Calculated properties

compound & symmetry & system & functional & result & experimental value \\
\hline
TiMoSiC & P6$_3$mc & - & LDA & D(E) averaged from about 0.2 eV below to about 0.2 eV above E$_F$ 0.385 states/eV per atom & - \\
rocksalt CsH & - & - & PBEsol & conduction-band effective mass 0.43 m0 & - \\
gallium aluminum arsenide (GaAlAs$_2$) & P3m1 & neutral vacancy on the arsenic sublattice (site 4 of 6), 48-atom cell, from the pure elements & PBEsol & E$_{form}$ 3.54 eV & - \\
KSiBO$_4$ & I$\bar{4}$ & - & r2SCAN & net magnetic moment μ 0.00 Bohr magnetons per atom & - \\
GeTe$_2$O$_6$ & P2$_1$/c & - & mBJ & computed direct band gap 5.136 eV & - \\
SrAgAsO$_4$ & Cmcm & - & HSE06 & mean atomic volume 15.3 Å3/atom & - \\
cadmium zinc telluride (Cd$_3$ZnTe$_4$) & Pmn2$_1$ & - & HSE06 & computed minimum direct energy gap 1.74 eV & - \\
lithium nitride (LiN$_3$) & P6/mmm & - & r2SCAN & frequency of the lowest-lying optical mode 23 1/cm; highest zone-centre vibrational wavenumber excluding the longitudinal-optical (LO) shift 2159 1/cm; rms vibrational wavenumber 758 1/cm & LiN3 (C2/m): highest zone-centre phonon = 2092 cm⁻¹ (infrared-active asymmetric azide stretch) \\